cubic FeGe
functional: r2SCAN meta-GGA
volume at 300 K: 13.42 Å³/atom
density at 300 K: 7.95 g/cm³
static bulk modulus: 106 GPa
bulk modulus at 0 K: 104 GPa
bulk modulus at 300 K: 100 GPa
heat capacity at constant pressure at 300 K: 48.8 J/(mol K)
experiment: volume = 12.89 Å³/atom (diffraction), bulk modulus = 135 GPa (cubic B20, 230 K, high-pressure synchrotron powder diffraction), heat capacity = 51.7 J/(mol K) (cubic B20, single crystal, 298 K, heat-pulse calorimetry)

Al₄Pt₂Ca [Pnma]
functional: r2SCAN meta-GGA
energy above hull: 55 meV/atom
cohesive energy: 4.89 eV/atom
states at Fermi level: 0.35 per eV per atom
unenhanced Sommerfeld coefficient: 5.81 mJ/(mol K²)
density: 7.30 g/cm³
formation energy with spin-orbit coupling: -0.909 eV/atom

VZrGe [I4/mmm]
functional: PBEsol+DMFT
electronic heat capacity coefficient γ: 5.100 mJ/(mol K²)

Ca2LaInSe4 [P2/m]
functional: r2SCAN+rVV10
energy above hull: 117 meV/atom
cohesive energy: 4.63 eV/atom
states at Fermi level: 0.04 per eV per atom
unenhanced Sommerfeld coefficient: 0.64 mJ/(mol K²)
density: 4.79 g/cm³

Zr₃HfP₄ [Pm-3m]
functional: r2SCAN meta-GGA
energy above hull: 57 meV/atom
cohesive energy: 6.09 eV/atom
states at Fermi level: 0.45 per eV per atom
unenhanced Sommerfeld coefficient: 8.40 mJ/(mol K²)
density: 6.52 g/cm³
formation energy with spin-orbit coupling: -1.471 eV/atom

double perovskite TaInSr₂O₆
functional: r2SCAN meta-GGA
vibrational entropy (50 K): 17 J/(mol K)
vibrational entropy (100 K): 65 J/(mol K)
vibrational entropy (200 K): 159 J/(mol K)
vibrational entropy (298 K): 234 J/(mol K)
vibrational entropy (600 K): 389 J/(mol K)
vibrational entropy (1000 K): 512 J/(mol K)

LaNi2In [Pmma]
functional: r2SCAN meta-GGA
vibrational entropy (50 K): 21.2 J/(mol K)
vibrational entropy (100 K): 62.0 J/(mol K)
vibrational entropy (200 K): 120.8 J/(mol K)
vibrational entropy (298 K): 158.4 J/(mol K)
vibrational entropy (600 K): 227.2 J/(mol K)
vibrational entropy (1000 K): 277.6 J/(mol K)

Pt₄IrU [F-43m]
functional: r2SCAN meta-GGA
energy above hull: 207 meV/atom
cohesive energy: 6.28 eV/atom
states at Fermi level: 0.88 per eV per atom
unenhanced Sommerfeld coefficient: 12.48 mJ/(mol K²)
density: 19.51 g/cm³
formation energy with spin-orbit coupling: -0.417 eV/atom
experiment: Sommerfeld coefficient = 45 mJ/(mol K²) (AuBe5 type, low-temperature C/T, below 2 K or extrapolated to 0 K)